First-principles data

Sr2ScTaO6 (I4/m) | HSE06 | calculated minimum vertical gap between the valence and conduction bands 5.09 eV
cubic CsLiMoO4 | r2SCAN+rVV10 | E_f -2.33 eV per atom
KBaNbO4 (I4mm) | r2SCAN | calculated minimum vertical gap between the valence and conduction bands 2.25 eV
Tl2MnFe2S5 (Imm2) | r2SCAN linear response, mean field | Néel temperature in the mean-field approximation (linear response) 1418 K
Cu3N2I3 (Pmma) | r2SCAN | ρ_calc 4.80 g/cc | formation energy with respect to competing phases 20 meV per atom | cohesive energy Ec 3.27 eV per atom
K3Au3P2 (R-3m), temperature: 600, carriers: holes, doping: 19 | r2SCAN | deformation potential constant for holes 2.4 eV | ε∞ used in AMSET 7.9
Cs3KAg4O4 (Imm2) | LDA (remark: doubtful) | hole effective mass (harmonic mean over directions) 2.728 m₀
CrO2F2 (P2_1/c) | r2SCAN+rVV10 | net magnetization 0.00 μB/atom
Bi4SiO4(CO3)4 (I-42d) | HSE06 | calculated minimum vertical gap between the valence and conduction bands 5.50 eV | ρ_calc 4.42 g/cc | formation energy with respect to competing phases 69 meV per atom
Hg2TaOF5 (Amm2) | r2SCAN+D4 | E_f -2.54 eV per atom
La2ZnO4 (Cmce) | r2SCAN | E_f -3.04 eV per atom
PbReO4Cl (Pmn2_1) | r2SCAN | ρ_calc 6.71 g/cc | formation energy with respect to competing phases -7 meV per atom | cohesive energy Ec 4.97 eV per atom
YMnIn (Pnma) | r2SCAN | ρ_calc 6.09 g/cc | formation energy with respect to competing phases 19 meV per atom | cohesive energy Ec 3.64 eV per atom | N(EF) 0.27 per eV per atom
V4AuAlC2 (P-6m2) | r2SCAN | ρ_calc 7.74 g/cc | cohesive energy Ec 5.63 eV per atom | N(EF) 0.48 per eV per atom
CsCl-type RuAl, at a pressure of 12 GPa | PBE | volume per atom 12.9 Å^3/atom [measured: RuAl (Pm-3m) at ambient pressure: volume 13.39 Å³/atom (diffraction)]
SrRh2Ge2 (I4/mmm) | PBEsol | ρ(300 K) for 8 nm × 8 nm wire 23.3 μΩ-cm